Simulation summary

orthorhombic Pt6Zn5Ge (No. 71); r²SCAN; hull distance 89 meV per atom; crystal binding energy relative to isolated atoms 4.29 eV atom⁻¹; N(E_F) 0.26 per eV per atom; bare Sommerfeld coefficient 7.3 mJ/(mol K²); mass density 15.09 g cm⁻³; formation energy per atom including spin-orbit coupling -0.479 eV atom⁻¹
hexagonal Y6IrAs2 (No. 189); r2SCAN+rVV10; hull distance 83 meV per atom; crystal binding energy relative to isolated atoms 5.41 eV atom⁻¹; N(E_F) 0.36 per eV per atom; bare Sommerfeld coefficient 7.56 mJ/(mol K²); mass density 6.51 g cm⁻³; formation energy per atom including spin-orbit coupling -0.983 eV atom⁻¹
orthorhombic Pd5PtAl2 (No. 55); r²SCAN; hull distance 50 meV per atom; crystal binding energy relative to isolated atoms 4.79 eV atom⁻¹; N(E_F) 0.75 per eV per atom; bare Sommerfeld coefficient 14.16 mJ/(mol K²); mass density 11.15 g cm⁻³; formation energy per atom including spin-orbit coupling -0.618 eV atom⁻¹
orthorhombic LaMg2Pd (No. 63); r²SCAN; isochoric heat capacity C_V at T = 50 K 37.2 J/(mol K); isochoric heat capacity C_V at T = 100 K 68.8 J/(mol K); isochoric heat capacity C_V at T = 200 K 89.6 J/(mol K); isochoric heat capacity C_V at T = 298 K 94.8 J/(mol K); isochoric heat capacity C_V at T = 600 K 98.4 J/(mol K); isochoric heat capacity C_V at T = 1000 K 99.2 J/(mol K)
monoclinic La2Rh2Si (No. 15); r²SCAN; hull distance 52 meV per atom; crystal binding energy relative to isolated atoms 5.59 eV atom⁻¹; N(E_F) 0.65 per eV per atom; bare Sommerfeld coefficient 7.65 mJ/(mol K²); mass density 7.89 g cm⁻³
tetragonal Ca8Bi5As (No. 82); r2SCAN+rVV10; hull distance 19 meV per atom; crystal binding energy relative to isolated atoms 3.47 eV atom⁻¹; N(E_F) 0.62 per eV per atom; bare Sommerfeld coefficient 20.3 mJ/(mol K²); mass density 5.62 g cm⁻³; formation energy per atom including spin-orbit coupling -1.087 eV atom⁻¹
Sc6Pd5Pt (Immm); r²SCAN; hull distance 0.0 meV per atom; crystal binding energy relative to isolated atoms 5.18 eV atom⁻¹; N(E_F) 0.58 per eV per atom; bare Sommerfeld coefficient 16.3 mJ/(mol K²); mass density 7.74 g cm⁻³; formation energy per atom including spin-orbit coupling -0.980 eV atom⁻¹
Fe2InS2 (I4/mmm); PBEsol+DMFT; Sommerfeld parameter γ 4.600 mJ/(mol K²)
tetragonal YZrGe (No. 139); r²SCAN; hull distance 27 meV per atom; crystal binding energy relative to isolated atoms 5.35 eV atom⁻¹; N(E_F) 0.87 per eV per atom; bare Sommerfeld coefficient 6.15 mJ/(mol K²); mass density 6.09 g cm⁻³
NaRu2O4 (Pnma); r²SCAN; hull distance 6 meV per atom; crystal binding energy relative to isolated atoms 4.87 eV atom⁻¹; N(E_F) 0.28 per eV per atom; bare Sommerfeld coefficient 4.62 mJ/(mol K²); mass density 6.46 g cm⁻³
monoclinic OsSbS (No. 14); r²SCAN; frequency of the lowest Γ-point optical mode (negative values denote imaginary frequencies) 109.4 cm^-1; average linear thermal expansion coefficient at 300 K 5.856 ×10⁻⁶ K⁻¹; heat-capacity-weighted average of the mode Grüneisen parameters at 300 K 1.427; isobaric heat capacity at 300 K 67.53 J/(mol K); S(298.15 K) 80.46 J/(mol K)
hexagonal NaSm3GeS7 (No. 173); r²SCAN; isochoric heat capacity C_V at T = 50 K 70 J/(mol K); isochoric heat capacity C_V at T = 100 K 162 J/(mol K); isochoric heat capacity C_V at T = 200 K 246 J/(mol K); isochoric heat capacity C_V at T = 298 K 272 J/(mol K); isochoric heat capacity C_V at T = 600 K 293 J/(mol K); isochoric heat capacity C_V at T = 1000 K 296 J/(mol K)
monoclinic NiPtS4 (No. 12); r2SCAN+rVV10; hull distance 78 meV per atom; crystal binding energy relative to isolated atoms 4.26 eV atom⁻¹; N(E_F) 0.24 per eV per atom; bare Sommerfeld coefficient 3.36 mJ/(mol K²); mass density 6.12 g cm⁻³; formation energy per atom including spin-orbit coupling -0.376 eV atom⁻¹
amorphous Al55Si45 oxynitride with 29% N; r2SCAN+rVV10 (remark: a learned potential made the glass); vibrational entropy S_vib at 300 K 1.50 k_B per atom; zero-point vibrational energy (ZPVE) 99.6 meV per atom
triclinic Ag3(CO3)2 (No. 2); r2SCAN+rVV10; vibrational entropy at 50 K 43 J/(mol K); vibrational entropy at 100 K 102 J/(mol K); vibrational entropy at 200 K 198 J/(mol K); vibrational entropy at 298 K 267 J/(mol K); vibrational entropy at 600 K 415 J/(mol K); vibrational entropy at 1000 K 540 J/(mol K)
hexagonal ZnGa4Sn (No. 191); r²SCAN; hull distance 206 meV per atom; crystal binding energy relative to isolated atoms 2.48 eV atom⁻¹; N(E_F) 0.42 per eV per atom; bare Sommerfeld coefficient 6.00 mJ/(mol K²); mass density 6.51 g cm⁻³; formation energy per atom including spin-orbit coupling 0.208 eV atom⁻¹
tetragonal Sc5Ni4Zn (No. 123); r²SCAN; hull distance 5 meV per atom; crystal binding energy relative to isolated atoms 4.47 eV atom⁻¹; N(E_F) 0.73 per eV per atom; bare Sommerfeld coefficient 17.2 mJ/(mol K²); mass density 5.40 g cm⁻³
rhombohedral YSb5O12 (No. 166); r²SCAN; isochoric heat capacity C_V at T = 50 K 61 J/(mol K); isochoric heat capacity C_V at T = 100 K 148 J/(mol K); isochoric heat capacity C_V at T = 200 K 270 J/(mol K); isochoric heat capacity C_V at T = 298 K 338 J/(mol K); isochoric heat capacity C_V at T = 600 K 414 J/(mol K); isochoric heat capacity C_V at T = 1000 K 436 J/(mol K)
orthorhombic SiGe (No. 58); PET-OMAD-S (machine-learned potential); frequency of the lowest Γ-point optical mode (negative values denote imaginary frequencies) 68.52 cm^-1; average linear thermal expansion coefficient at 300 K 4.335 ×10⁻⁶ K⁻¹; heat-capacity-weighted average of the mode Grüneisen parameters at 300 K 0.588; isobaric heat capacity at 300 K 43.36 J/(mol K); S(298.15 K) 52.68 J/(mol K)
tetragonal Pd4PtAg4 (No. 139), uniaxially strained by +2% along [001], zero transverse strain; PBEsol+DMFT; Sommerfeld parameter γ 10.278 mJ/(mol K²)
tetragonal W2Mo3 (No. 139); PBEsol+DMFT; Sommerfeld parameter γ 6.280 mJ/(mol K²)
tetragonal SrRhGa (No. 129), ε_biax = -0.75% in the (001) plane; PBEsol+DMFT; Sommerfeld parameter γ 2.106 mJ/(mol K²)
tetragonal Ti5CuSb2 (No. 140); PBEsol+DMFT at 600 K with a fixed double counting; magnetic-ion character at the poorer band edge in DMFT, set to 0 if gapless or if a wide band determines the gap 0.00 %; electronic heat capacity coefficient by DMFT 26.4 mJ/(mol K²)
amorphous Ta91Ti9 oxide; r2SCAN+rVV10 (remark: a learned potential made the glass); vibrational entropy S_vib at 300 K 2.43 k_B per atom; zero-point vibrational energy (ZPVE) 72.0 meV per atom
orthorhombic PtCr2O6 (No. 58); r2SCAN+U; vibrational entropy at 50 K 5.4 J/(mol K); vibrational entropy at 100 K 23.4 J/(mol K); vibrational entropy at 200 K 78.3 J/(mol K); vibrational entropy at 298 K 134.1 J/(mol K); vibrational entropy at 600 K 263.7 J/(mol K); vibrational entropy at 1000 K 371.7 J/(mol K)
monoclinic BaGeSiS4 (No. 11); r2SCAN+rVV10; isochoric heat capacity C_V at T = 50 K 49.7 J/(mol K); isochoric heat capacity C_V at T = 100 K 94.5 J/(mol K); isochoric heat capacity C_V at T = 200 K 137.2 J/(mol K); isochoric heat capacity C_V at T = 298 K 154.0 J/(mol K); isochoric heat capacity C_V at T = 600 K 168.7 J/(mol K); isochoric heat capacity C_V at T = 1000 K 172.2 J/(mol K)
cubic boron nitride (BN); r²SCAN; average linear thermal expansion coefficient at 300 K 1.653 ×10⁻⁶ K⁻¹; heat-capacity-weighted average of the mode Grüneisen parameters at 300 K 0.866; isobaric heat capacity at 300 K 15.958 J/(mol K); S(298.15 K) 6.390 J/(mol K) [experiment: linear thermal expansion coefficient = 3.5 10⁻⁶/K (cubic (zincblende), 273 to 673 K, approximate), heat capacity = 15.96 J/(mol K) (300 K, handbook value); BN (P63/mmc): standard entropy = 15 J/(mol K) (298.15 K, evaluated compilation)]
rhombohedral RbScO2 (No. 166); r²SCAN; isochoric heat capacity C_V at T = 50 K 14.8 J/(mol K); isochoric heat capacity C_V at T = 100 K 38.4 J/(mol K); isochoric heat capacity C_V at T = 200 K 70.0 J/(mol K); isochoric heat capacity C_V at T = 298 K 83.6 J/(mol K); isochoric heat capacity C_V at T = 600 K 95.2 J/(mol K); isochoric heat capacity C_V at T = 1000 K 98.0 J/(mol K)
hexagonal La10Ga3Te3 (No. 189); r²SCAN; hull distance 78 meV per atom; crystal binding energy relative to isolated atoms 4.32 eV atom⁻¹; N(E_F) 0.83 per eV per atom; bare Sommerfeld coefficient 31.5 mJ/(mol K²); mass density 6.40 g cm⁻³; formation energy per atom including spin-orbit coupling -0.903 eV atom⁻¹
amorphous Al61Hf39 oxide; r2SCAN+rVV10 (remark: a learned potential made the glass); vibrational entropy S_vib at 300 K 1.94 k_B per atom; zero-point vibrational energy (ZPVE) 81.2 meV per atom
orthorhombic Pd4ZnAg2 (No. 71); PBEsol+DMFT; Sommerfeld parameter γ 6.699 mJ/(mol K²)
Cr3Pd (Pm-3n); PBEsol+DMFT; Sommerfeld parameter γ 23.064 mJ/(mol K²)